DFT results

Compound & Space group & Case & Functional & Remark & Result & experiment \\
\hline
CoPtY2 & Amm2, no. 38 & - & r2SCAN + spin-orbit coupling & - & m_orb(Co) for M ∥ c 0.082 μ_B & - \\
Ta2W5 & C2/m & +3% biaxial strain in the (001) plane & optB88-vdW & - & density of states within about 0.2 eV of the Fermi energy 0.442 states/eV per atom & - \\
BaCsF6Mo & Imma, no. 74 & - & HSE06 & - & calculated direct band gap 3.66 eV & - \\
LaScSn6 & P4/mmm, no. 123 & - & r²SCAN & - & CIELAB lightness L* 88; a* coordinate in CIELAB color space -1; b* coordinate in CIELAB colour space 3; CIELAB chroma 3 & - \\
C2Cr4NNb & R-3m, no. 166 & double counting: fixed, bands: pbesol, kelvin: 600 & PBEsol+DMFT at 600 K with no U on the anions and a fixed double counting & - & magnetic-ion character at the poorer band edge in DMFT, set to 0 if gapless or if a wide band determines the gap 0.00 % & - \\
Cu8In3Sc & R3m, no. 160 & - & r²SCAN & - & maximum ρλ over the transport axes 26.0 ×10⁻¹⁶ Ω m² & - \\
LaY2Mg6 & P6/mmm & - & r²SCAN & - & N(EF) 0.78 per eV per atom & - \\
MgO7P2Sr & P2_1/c, no. 14 & - & r²SCAN & - & modulus of the magnesium nuclear quadrupole coupling e²Qq/h 10.2 MHz; highest nuclear quadrupole resonance frequency of magnesium 2.99 MHz & - \\
Na3NpBr6 & P21/c & - & r2SCAN+U & - & saturation magnetic polarisation Js 0.15 T & - \\
Au2BaS2 & I4_1/amd, no. 141 & mobile electrons & HSE06 + spin-orbit coupling & - & highest power factor normalised by the relaxation time at 300 K 6.7 ×10¹⁰ W/(m K² s); highest power factor normalised by the relaxation time at 600 K 22 ×10¹⁰ W/(m K² s); highest power factor normalised by the relaxation time at 900 K 42 ×10¹⁰ W/(m K² s) & - \\
CoRh2Ru & Pmmm, no. 47 & - & r²SCAN & - & N(EF) 1.01 per eV per atom & - \\
AlRu2Si (110) & P4/mmm, no. 123 & 8.3 Å thick film & r²SCAN & - & avg. NN distance rNN 2.495 Å; film thickness t from the outermost nuclear positions 6.191 Å; shortest nearest-neighbor distance 2.447 Å & - \\
Ni2PtSc4 & R-3m, no. 166 & - & r²SCAN & - & reflectance at a wavelength of 450 nm 42 %; reflectance at a wavelength of 550 nm 44 %; reflectance at a wavelength of 633 nm 47 %; reflectance at a wavelength of 650 nm 49 % & - \\
Si2V & Fddd, no. 70 & (100) biaxial strain, ε = -1.5% & r2SCAN+rVV10 & - & volume per atom 12.2 Å³/atom & unstrained Si2V (P6422): volume = 12.82 Å³/atom (diffraction) \\
BaAu2F8 & I-4 & - & r²SCAN & signs depend on the cell's orientation & clamped-ion electro-optic coefficient r51 0.38 pm/V; clamped-ion electro-optic coefficient r63 0.21 pm/V; clamped-ion electro-optic coefficient r13 0.33 pm/V; clamped-ion electro-optic coefficient r41 0.23 pm/V & - \\
Ba2InSbO6 & Fm-3m & - & r²SCAN & - & F_vib(50 K) 54 meV/atom; F_vib(100 K) 52 meV/atom; F_vib(200 K) 39 meV/atom; F_vib(298 K) 18 meV/atom; F_vib(600 K) -86 meV/atom; F_vib(1000 K) -280 meV/atom & - \\